* solid Ni5Sb2: DFT (r2SCAN) volumetric change from elements to compound -19.64 %, formation enthalpy ΔHf -84.84 kJ/mol, E_hull (compound itself excluded from the hull) 13.51 kJ/mol, Young's modulus 155.900 GPa, incompressibility 165.5 GPa, shear modulus 58.0 GPa
* AgTe5 (space group Cmcm): a learned potential, harmonic, on a structure that the potential relaxed and DFT didn't upper-to-lower edge frequency ratio of the lowest phonon band gap (machine-learning potential, 1 if no gap) 1, ZPE (MLIP) 15.0 meV/atom, vibrational entropy at 298 K by a learned potential 305.4 J/(mol K)
* CeTb2N3 (space group P-3m1): DFT (r2SCAN) energy above the convex hull 6 meV/atom, DOS at EF 0.32 per eV per atom, γ_band 4.56 mJ/(mol K²), volumetric mass density 9.00 g/cm3, M_tot (excl. Tb 4f) 0.00 μB per formula unit
* Ti2In (space group P6_3/mmc): DFT (r2SCAN) lowest optical phonon frequency at Γ (imaginary shown as negative) 55.18 cm⁻¹, mean linear expansion coefficient α at 300 K 10.10 ×10⁻⁶ K⁻¹, linear thermal expansion coefficient perpendicular to the c axis at 300 K 9.749 ×10⁻⁶ K⁻¹, CTE ∥ c at 300 K 10.80 ×10⁻⁶ K⁻¹, Grüneisen parameter at 300 K 1.586, CP(T = 300 K) 73.62 J/(mol K)
* Ba3Ni3As4 (space group C2/m): PET-MAD, harmonic, at constant volume, on a structure that the potential relaxed and DFT didn't harmonic heat capacity at 298 K by a learned potential 239 J/(mol K)
* TaPd9Sn2 (space group P4/mmm): DFT (r2SCAN) energy above the convex hull 3 meV/atom, E_coh per atom 4.78 eV atom⁻¹, DOS at EF 0.26 per eV per atom, γ_band 7.4 mJ/(mol K²), volumetric mass density 12.09 g/cm3, energy of formation including the spin-orbit interaction -0.494 eV atom⁻¹
* Ti6CoS2 (space group P-62m): DFT (r2SCAN) energy above the convex hull 56 meV/atom, E_coh per atom 5.15 eV atom⁻¹, DOS at EF 0.59 per eV per atom, γ_band 12.42 mJ/(mol K²), volumetric mass density 5.27 g/cm3
* MgAgAs-type TiPtGe: DFT (r2SCAN) mean linear expansion coefficient α at 300 K 6.891 ×10⁻⁶ K⁻¹, Grüneisen parameter at 300 K 1.593, CP(T = 300 K) 69.90 J/(mol K), absolute entropy at 298.15 K 90.66 J/(mol K)
* CaYAu6 (space group C2/m): DFT (r2SCAN) energy above the convex hull 54 meV/atom, E_coh per atom 3.98 eV atom⁻¹, DOS at EF 0.35 per eV per atom, γ_band 6.72 mJ/(mol K²), volumetric mass density 13.69 g/cm3, energy of formation including the spin-orbit interaction -0.628 eV atom⁻¹
* NaNi4P3 (space group P4/mmm): DFT (r2SCAN) energy above the convex hull 2 meV/atom, E_coh per atom 4.29 eV atom⁻¹, DOS at EF 0.58 per eV per atom, γ_band 10.88 mJ/(mol K²), volumetric mass density 5.69 g/cm3
* Y2Ni2Zn (space group Immm), +2.25% [100]/[010] shear strain: PBEsol+DMFT Sommerfeld constant 8.890 mJ/(mol K²)
* T′-phase La2CuO4, ε_biax = +2% in the (110) plane: PBEsol+DMFT (remark: doubtful: the run may have ended in a false, metastable or unconverged electronic or spin state) Sommerfeld constant 2.401 mJ/(mol K²)
* ScSbRu2O6 (space group C2/m): PBEsol+DMFT Sommerfeld constant 21.86 mJ/(mol K²)
* MoPt3 (space group P6_3/mmc): PBEsol+DMFT Sommerfeld constant 8.312 mJ/(mol K²)
* SrCu2Ag3 (space group P6/mmm): DFT (r2SCAN) energy above the convex hull 73 meV/atom, E_coh per atom 3.12 eV atom⁻¹, DOS at EF 0.40 per eV per atom, γ_band 5.64 mJ/(mol K²), volumetric mass density 7.72 g/cm3
* ScZrV2P2 (space group I4mm): PBEsol+DMFT Sommerfeld constant 6.942 mJ/(mol K²)
* PdSn2 (space group Fm-3m): PBEsol+DMFT Sommerfeld constant 2.778 mJ/(mol K²) [expt.: PdSn2 (I41/acd): Sommerfeld coefficient = 5.13 mJ/(mol K²) (at low temperatures, from the heat capacity, on a single crystal)]
* Cu2SiTe4 (space group P-42m): r2SCAN+rVV10 energy above the convex hull 62 meV/atom, E_coh per atom 3.34 eV atom⁻¹, DOS at EF 0.65 per eV per atom, γ_band 10.71 mJ/(mol K²), volumetric mass density 5.84 g/cm3, energy of formation including the spin-orbit interaction -0.043 eV atom⁻¹
* hexagonal MnPtGa: DFT (r2SCAN) energy above the convex hull 0.0 meV/atom, E_coh per atom 4.57 eV atom⁻¹, DOS at EF 0.30 per eV per atom, γ_band 2.13 mJ/(mol K²), volumetric mass density 11.74 g/cm3, energy of formation including the spin-orbit interaction -0.638 eV atom⁻¹
* amorphous Zr85Ta9Si6 oxide: r2SCAN+rVV10 (remark: a learned potential made the glass) phonon contribution to the entropy at 300 K 2.21 k_B per atom, zero-point energy 70.8 meV/atom
* Fe4Ga3Si (space group Im-3m): PBEsol+DMFT Sommerfeld constant 46.656 mJ/(mol K²)
* TiIn, (001)-cut slab, film thickness ca. 10 Å, Miller–Bravais indices {10-10} in the hexagonal parent, Cd substitution at the outermost In positions: PBEsol+DMFT Sommerfeld constant 12.372 mJ/(mol K²)
* Mo2Ag3Co3 (space group Amm2), uniaxial [010] strain of -1.5%: PBEsol+DMFT Sommerfeld constant 25.288 mJ/(mol K²)
* Ba4Se2BrCl (space group P2/m): r2SCAN+rVV10 energy above the convex hull 31 meV/atom, E_coh per atom 4.37 eV atom⁻¹, DOS at EF 0.43 per eV per atom, γ_band 8.08 mJ/(mol K²), volumetric mass density 4.96 g/cm3